DFT results

Calculations on BaNiO3 (space group P63mc) (+1.5% uniaxial strain along [11-20]) with mBEEF yield a V/N of 14 Å³/atom. In the lab, unstrained BaNiO3 (P63mc) shows a volume of 13.20 Å³/atom (diffraction).